DFT results

MnFe15 (Pm-3m) by r2SCAN → principal EFG component V$_{zz}$ at the Mn site 0.00 ×10²¹ V/m²
β-AlGaO$_{3}$/β-Ga$_{1.5}$Al$_{0.5}$O$_{3}$ heterojunction, (010) orientation, at the in-plane lattice constant of β-Ga$_{2}$O$_{3}$ by a dielectric-dependent hybrid + spin-orbit coupling → conduction band offset (second layer relative to the first layer) -0.598 eV, calculated band gap E$_{g}$ of the first layer 6.116 eV, calculated band gap E$_{g}$ of the second layer 5.440 eV
Ac$_{2}$MgMnS$_{6}$ (P2$_{1}$/c) by r2SCAN → net magnetic moment μ 0.3 μ_B/atom
rhombohedral BaTiO$_{3}$(11$\bar{2}$0) contacted by VB(010) by r2SCAN+rVV10 with HSE06 band edges (remark: this method failed a lab check: a barrier's change between two metals on one substrate) → n-type SBH 0.23 eV, p-type SBH 3.44 eV
RbH(110) with a Ca$_{2}$SiO$_{4}$(100) overlayer by r2SCAN+rVV10 with HSE06 band edges → valence band offset (film relative to the substrate) -1.62 eV, conduction band offset (film relative to the substrate) 0.41 eV
half-Heusler ZrRhBi by LDA → average volume per atom 21 Å³ per atom
TlPuCl$_{5}$ (C2/c) by r2SCAN+rVV10 → local magnetic moment on Pu 3.83 Bohr magnetons
Sc$_{2}$RuRh (Fm$\bar{3}$m), (110) facet by r2SCAN+rVV10 → surface energy σ 2.3 J/m2
Zr$_{5}$Re$_{24}$ (I$\bar{4}$3m) by r2SCAN → K$_{0}$ 316 GPa
CaZn17Al (R3m) by r2SCAN → unscreened Drude ħω_p 5.05 eV, smallest principal value of unscreened ħω_p 4.99 eV, lowest plasmon excitation energy 12.02 eV, −ε′/ε″ (633 nm) 0.77, percentage of solar radiation absorbed by an opaque slab 21 %, light transmittance τ$_{v}$ of a 10 nm layer 12 %
α-SnS (Pnma), pressurized to 4 GPa by HSEsol → calculated min. direct gap 1.102 eV; vs observed: SnS (orthorhombic puckered-layer (Pmcn), Pnma) at ambient pressure: smallest direct gap 1.28 eV (300 K, polarized reflection/transmission)
BaSn2O3 (Pnn2) by r2SCAN shifted to the HSE06 gap → refractive index n (λ → ∞) 2.29, optical dielectric constant 5.23, optical constant n at 589 nm 2.78, static electronic birefringence 0.132, birefringence at 589 nm 0.559, optical absorption edge at 1 μm⁻¹ (direct transitions only) 2.05 eV
Hf$_{3}$GeO$_{8}$ (P$\bar{4}$3m) by r2SCAN → avg. on-site spring constant k of Hf 361 N/m, avg. on-site spring constant k of Ge 505 N/m, avg. on-site spring constant k of O 256 N/m
Mg$_{4}$ZnSn$_{3}$ (P4/mmm) by r2SCAN → principal EFG component V$_{zz}$ at the Zn site 0.60 ×10²¹ V/m², EFG asymmetry parameter η at the Zn site 0.00, modulus of the zinc nuclear quadrupole coupling e²Qq/h 1.78 MHz, highest nuclear quadrupole resonance frequency of zinc 0.535 MHz
BaPtV$_{2}$O$_{8}$ (C2/m) by r2SCAN shifted to the HSE06 gap → refractive index n (λ → ∞) 2.12, optical dielectric constant 4.48, optical constant n at 589 nm 2.20, static electronic birefringence 0.049, birefringence at 589 nm 0.059, Abbe number (ν$_{d}$) 17
CaLaBiTe (R3m) by r2SCAN+rVV10 → energy above the hull (EAH) 68 meV/atom, energy of cohesion 4.42 eV/atom, mass per unit volume 6.19 g/cm3, spin-orbit-corrected formation energy per atom -1.536 eV/atom
Fe$_{5}$Ga (Cmmm), (001) facet, top layer 3 Fe, then Fe$_{2}$Ga and, on the other side, top layer Fe$_{2}$Ga, then 3 Fe by r2SCAN → average surface energy 2.21 J/m2, mean direction-averaged surface stress (tensile positive) 2.3 N/m
BaTe (Pm$\bar{3}$m), biaxial ε$_{∥}$ = -1.5%, (001) plane by HSE06 → calculated min. direct gap 1.634 eV
P-43m Cu3NbSe4(100) on F-43m CdS(100), fit 2 by r2SCAN+rVV10 → shortest nearest-neighbour distance across the interface 2.29 Å
Pd6SbTe2 (I4mm) by HSE06 → average volume per atom 19 Å³ per atom
SrGeTeO$_{6}$ (P312), O vacancy, in the growth environment that most promotes this defect by r2SCAN with HSE06 band edges (remark: further charges may be stable) → energy of defect formation with the Fermi level at the gap centre 1.54 eV
Pd$_{2}$Si(10$\bar{1}$0)/Ca(111) by r2SCAN+rVV10 → shortest nearest-neighbour distance across the interface 2.74 Å, junction contact potential 1.58 eV
MgV$_{4}$AlC$_{2}$ (P$\bar{6}$m2) by SOGGA → DOS within ~0.2 eV of E$_{F}$ 0.576 states/eV per atom
Rb$_{2}$CdSnTe$_{4}$ (I$\bar{4}$2m), (100) facet, 13.1 Å thick film by HSE06 → calculated min. direct gap 1.941 eV